Computed values

IrPd3Ge4 in Pm, No. 6 by SevenNet-l3i5 (machine-learned potential) (remark: without LO-TO splitting) => highest zone-center phonon frequency 208 cm-1
rocksalt NiO by r2SCAN+U (remark: without LO-TO splitting) => highest zone-center phonon frequency 390 cm-1; vs experimental value: highest zone-centre phonon = 399 cm⁻¹ (at room temperature, by infrared reflectivity, on a single crystal)
Ca10Si3O12(SO4)3F2 in P-6, No. 174 by r2SCAN (remark: has imaginary modes; without LO-TO splitting) => highest zone-center phonon frequency 1191 cm-1
ScInAl2N4 in C2/m, No. 12, 2 GPa by r2SCAN (remark: without LO-TO splitting) => highest zone-center phonon frequency 683 cm-1
NaBa7Fe2Ti3Nb3O24 in R3m, No. 160 by PBEsol+U (remark: without LO-TO splitting) => highest zone-center phonon frequency 799 cm-1
K2HgSiS3Se in Cm, No. 8 by r2SCAN (remark: without LO-TO splitting) => highest zone-center phonon frequency 520 cm-1
FrK4H5 in C2/m by r2SCAN+rVV10 (remark: without LO-TO splitting) => highest zone-center phonon frequency 793 cm-1
hexagonal GeO2, ε_biax = +3% in the (0001) plane, all other strains zero by LDA (remark: without LO-TO splitting) => highest zone-center phonon frequency 870 cm-1; vs experimental value: unstrained GeO2 (P3121): highest zone-centre phonon = 960 cm⁻¹ (Raman)
WAl5 in P6322 by r2SCAN (remark: without LO-TO splitting) => highest zone-center phonon frequency 422 cm-1
In7As2Sb5 in R3m, No. 160 by r2SCAN (remark: without LO-TO splitting) => highest zone-center phonon frequency 209 cm-1
Cd3Hg2S4Te in Imm2, No. 44 by PET-OMat-S (machine-learned potential) (remark: without LO-TO splitting) => highest zone-center phonon frequency 254 cm-1
SrYAgSe3 in P21/m, No. 11 by r2SCAN+rVV10 (remark: without LO-TO splitting) => highest zone-center phonon frequency 203 cm-1
C4H15B11Br6Ge in P-1, No. 2 by rVV10 (remark: without LO-TO splitting) => highest zone-center phonon frequency 3109 cm-1
AgTlSe2 in R-3m, No. 166, ε_biax = +1.2% in the (11-20) plane by r2SCAN (remark: without LO-TO splitting) => highest zone-center phonon frequency 117 cm-1
BaRh2(P2O7)2 in P-1, No. 2 by r2SCAN (remark: without LO-TO splitting) => highest zone-center phonon frequency 1216 cm-1
C15 ZrCo2 in Fd-3m by LDA (remark: without LO-TO splitting) => highest zone-center phonon frequency 326 cm-1
Lu5BiSe4 in Immm, No. 71 by PET-OMat-S (machine-learned potential) (remark: without LO-TO splitting) => highest zone-center phonon frequency 184 cm-1
Al2Te3 in Cc, No. 9 by r2SCAN+rVV10 (remark: without LO-TO splitting) => highest zone-center phonon frequency 361 cm-1
GaAl4As4P in I-4m2, No. 119 by r2SCAN (remark: without LO-TO splitting) => highest zone-center phonon frequency 438 cm-1
NiAs-type SnCu in P63/mmc, No. 194, [0001], [11-20] shear strain component = +1.5% by PBEsol (remark: without LO-TO splitting) => highest zone-center phonon frequency 236 cm-1
BaSi2 in P4332, +1.5% biaxial strain in the (001) plane, other dimensions held by r2SCAN (remark: without LO-TO splitting) => highest zone-center phonon frequency 334 cm-1; vs experimental value: BaSi2 (orthorhombic, Pnma): highest zone-centre phonon = 486 cm⁻¹ (film, Raman microscopy)
In2PdNi in P4/mmm, No. 123, [001], [100] shear strain component = +4.5% by HSE06 (remark: without LO-TO splitting) => highest zone-center phonon frequency 197 cm-1
2H-CsNiF3 by r2SCAN+U (remark: without LO-TO splitting) => highest zone-center phonon frequency 460 cm-1
Ba3Y in Cmmm, No. 65 by HISS (remark: without LO-TO splitting) => highest zone-center phonon frequency 102 cm-1